DFT results

formula, symmetry, system, method, remark, result, experiment
Cs6V2Br5F7, P4/mmm, -, r2SCAN+U, -, formation enthalpy -2.6 eV per atom, -
rock-salt scandium nitride, "Fm-3m, no. 225", -, PBEsol, -, V/N 11 A^3/atom, volume = 10.94 Å³/atom (diffraction)
Ag3MnO4, P-43n, -, PBE, -, formation enthalpy -0.7 eV per atom, -
orthorhombic Na5As2H, "Cmc21, no. 36", -, r2SCAN, -, formation enthalpy -0.5 eV per atom, -
"ZnTe:Li (10% CdTe, [Li] = 10^17.3 cm⁻³, growth temperature 800 °C, anion share 1)", -, -, VASP (PBEsol with hybrid band edges), -, log₁₀(p/cm⁻³) 17.41; log10 of the compensating charge density in e/cm³ 15.63; log10 of the solid solubility limit in atoms/cm³ 20.73; supersaturation Δμ -0.740 eV, -
rhombohedral copper scandium oxide, "R-3m, no. 166", at the lattice parameters of CuInO2, r2SCAN, -, lowest optical phonon frequency at Γ (imaginary shown as negative) 132.4 1/cm, -
cubic LaCu, "Pm-3m, no. 221", -, PBE, -, magnetic moment per atom 0.0 μB/atom, -
tetragonal ordered Sc0.5In0.5N, "P4/mmm, no. 123", ε_biax = -2% in the (001) plane, PBEsol, doubtful, "mean clamped-ion dielectric constant 10.63; mean phonon thermal conductivity κph at a temperature of 300 K 18.23 W/(m K); 300 K lattice thermal conductivity (LTC) transverse to the c axis 21.22 W/(m K); lattice contribution to the c-axis thermal conductivity at room temperature 12.24 W/(m K); isotopically pure lattice thermal conductivity κ_pure at room temperature, averaged over x, y and z 18.25 W/(m K); polarization-averaged long-wavelength refractive index 3.260", -